When Zn2Co3IrS8 [P-43m] is calculated with hybrid DFT (HSE06), the bulk modulus calculated with the HSE06 hybrid functional is 117 GPa, the shear modulus calculated with the HSE06 hybrid functional is 62 GPa and the HSE06 Young's modulus is 158 GPa.
When Zn2SnO4 [Pnma] is calculated with hybrid DFT (HSE06), the bulk modulus calculated with the HSE06 hybrid functional is 56 GPa, the shear modulus calculated with the HSE06 hybrid functional is 26 GPa and the HSE06 Young's modulus is 68 GPa. As measured, Zn2SnO4 (inverse cubic spinel, Fd-3m) has a bulk modulus of 150 GPa (300 K, high-pressure synchrotron powder XRD).
When TmMoO4 [C2/c] is calculated with hybrid DFT (HSE06), the bulk modulus calculated with the HSE06 hybrid functional is 171 GPa, the shear modulus calculated with the HSE06 hybrid functional is 80 GPa and the HSE06 Young's modulus is 208 GPa.